DFT results

Calculations on CuBe2GaTe4 (I-4) with HSE06+D3 yield a V/N of 23.6 Å³ per atom.
With r²SCAN, we obtain for NdRh2In7 (P4/mmm) a V/N of 22.7 Å³ per atom.
As measured, MgCu2 (Fd-3m) has a volume of 14.42 Å³/atom (diffraction). With PBEsol, we obtain for cubic Laves phase MgCu2 a V/N of 13.9 Å³ per atom.
With r²SCAN, we obtain for Ba2Mn4AsP3 (P4mm) a V/N of 21.8 Å³ per atom.
Calculations on CaPt3Si2 (P6/mmm) with r²SCAN yield a V/N of 17.0 Å³ per atom.
Calculations on NaCu2TaSe4 (I-42m) with vdW-DF-cx yield a V/N of 22.9 Å³ per atom.
With r2SCAN+rVV10, we obtain for NaLaS2 (R3m) a V/N of 26.1 Å³ per atom.
Measurements on unstrained K2PdBr4 (P4/mmm) find a volume of 33.79 Å³/atom (diffraction). Calculations on K2PdBr4 (potassium tetrabromopalladate(II)) (P4/mmm) (+1% [001] uniaxial strain) with SCAN yield a V/N of 33.6 Å³ per atom.